DFT results

- Ni2CaP2 (I4/mmm, no. 139): DFT-PBEsol density of states within about 0.2 eV of the Fermi energy 0.425 states/eV per atom, G_VRH 81.56 GPa, Hill Young's modulus EH 202.8 GPa, elastic tensor component C11 249.4 GPa, elastic tensor component C12 53.04 GPa, elastic tensor component C13 85.38 GPa
- rock-salt titanium(III) nitride, +2.4% uniaxial strain along [111]: DFT-PBEsol density of states within about 0.2 eV of the Fermi energy 0.408 states/eV per atom, Fermi-surface average of vF 7.194 10⁵ m/s, polarization-averaged intraband plasma energy 7.815 eV, basal-plane Drude plasma energy ħω_p 7.915 eV, c-axis Drude plasma frequency 7.609 eV, direction-averaged ρλ 5.998 10⁻¹⁶ Ω m² [expt.: unstrained TiN (Fm-3m): plasma energy = 7 eV]
- Al2NiPt(100) surface (Pmn2_1, no. 31), 4.1 Å film: DFT-r2SCAN (remark: doubtful) density of states within about 0.2 eV of the Fermi energy 0.341 states/eV per atom
- Sr2N (R-3m): WC density of states within about 0.2 eV of the Fermi energy 0.270 states/eV per atom, Fermi-surface average of vF 5.512 10⁵ m/s, polarization-averaged intraband plasma energy 2.697 eV, basal-plane Drude plasma energy ħω_p 3.226 eV, c-axis Drude plasma frequency 1.007 eV, direction-averaged ρλ 37.26 10⁻¹⁶ Ω m²
- AlAu2Hf (Fm-3m, no. 225): WC density of states within about 0.2 eV of the Fermi energy 0.308 states/eV per atom
- rock-salt ZrN (Fm-3m), +0.75% shear strain between [110] and [001]: DFT-PBEsol density of states within about 0.2 eV of the Fermi energy 0.328 states/eV per atom, Fermi-surface average of vF 10.27 10⁵ m/s, polarization-averaged intraband plasma energy 8.919 eV, direction-averaged ρλ 6.534 10⁻¹⁶ Ω m², E_strain 0.286 meV per atom, shearing stress (τ) 0.950 GPa [expt.: ZrN (Fm-3m): plasma energy = 8.07 eV (at room temperature, by spectroscopic ellipsometry, on an epitaxial film)]
- Pb3Ca (Pm-3m, no. 221): r²SCAN+D3(BJ) (remark: doubtful) density of states within about 0.2 eV of the Fermi energy 0.342 states/eV per atom, Fermi-surface average of vF 5.692 10⁵ m/s
- ZnIn2 (Fm-3m), on the lattice of AuIn2: PBE+SOC density of states within about 0.2 eV of the Fermi energy 0.375 states/eV per atom